C5CrSi3Ti (P3m1, trigonal) was studied in N12 (remark: without LO-TO splitting), where its highest zone-center phonon equals 829 cm⁻¹.
Ga7AlP8 (F-43m) was studied in DFT-r2SCAN, where its shear modulus equals 56.9 GPa, its Young's modulus equals 140 GPa, its Poisson ratio equals 0.23, its density equals 3.90 g/cm³, its hydrostatic bulk modulus equals 88.0 GPa and its universal anisotropy index equals 0.42.
Within DFT-r2SCAN, CaGa2La3 (Pmc21, orthorhombic) is found to have a states at the Fermi level of 0.74 per eV per atom.
Within DFT-r2SCAN, sulfur dissolved at low concentration in Al7Co2Mn2 (C2/m, monoclinic) (remark: it replaces Al; with a chemical potential of -0.24 eV for the replaced atom) is found to have a heat of solution from its element of -0.57 eV.
Within DFT-PBEsol, BeMgSe3Zn (P3m1, trigonal) (strained +1.2% in shear between [1-100] and [0001]) is found to have a lowest optical phonon at the zone centre (negative if imaginary) of 43.69 cm⁻¹, a mean electronic relative permittivity of 6.037 and a long-wavelength refractive index (mean over directions) of 2.457.
AgCu7 (C2/m, monoclinic) was studied in DFT-r2SCAN, where its colour CIELAB (L*) equals 86 and its colour CIELAB (a*) equals 1.
lithium niobite (LiNbO2) ((11-20) plane strained biaxially by +1.6%) was studied in DFT-PBEsol, where its volume equals 9.7 Å³ per atom. In the lab, unstrained LiNbO2 (P63/mmc) shows a volume of 9.66 Å³/atom (diffraction).
A zirconium–oxygen divacancy (V_Zr–V_O) in monoclinic zirconia was studied in DFT-r2SCAN (remark: the host may rearrange around v_O–v_Zr(0); the host may rearrange around v_Zr(-2); v_Zr can rearrange into a lower defect), where its binding energy (positive if they attract) (v_O(+2) + v_Zr(-2) → v_O–v_Zr(0)) equals 2.38 eV.
Within r²SCAN+rVV10 with HSE06 band edges, cubic HfO2(110) deposited on cubic CsPbBr3(110) is found to have a valence offset (film less substrate) of -2.43 eV and a conduction offset (film less substrate) of 1.98 eV.
Within DFT-r2SCAN, AlLa2O6Sc (I4/m, tetragonal) (with the lattice vectors of La2LuAlO6) is found to have a median energy of the optical transitions of 8.494 eV.
A La monovacancy (V_La) in Ba2LaO6Ta (P21/c, monoclinic) was studied in r²SCAN with HSE06 band edges (remark: further charges may be stable), where its unpaired electrons (charge +3) equals 0.00, its unpaired electrons (charge +2) equals 1 and its unpaired electrons (charge -3) equals 0.00.
strontium zirconate (R3c, rhombohedral) was studied in DFT-PBEsol, where its volume equals 13.7 Å³ per atom. When SrZrO3 (Pnma) is measured, the volume is 13.79 Å³/atom (diffraction).